formula, symmetry, measured, method, result
KFeO2, Pbca, "ordered moment = 3.91 μB (for Fe, neutron powder diffraction)", HSEsol, spin moment of Fe 3.68 μB
beta-ferrous sulfate, -, "FeSO4 (CrVO4 type, Cmcm): ordered moment = 4.1 μB (for Fe)", HSEsol, spin moment of Fe 3.42 μB
GaMnFe2, Fm-3m, -, r²SCAN+D4, spin moment of Fe 2.59 μB; spin moment of Mn 3.46 μB
L12 Pd3Fe, -, "ordered moment = 2.73 μB (AuCu3 type, for Fe, literature value, atomic order possibly incomplete), ordered moment = 0.5 μB (Cu3Au type, for Pd)", vdW-DF2, spin moment of Fe 3.31 μB; spin moment of Pd 0.33 μB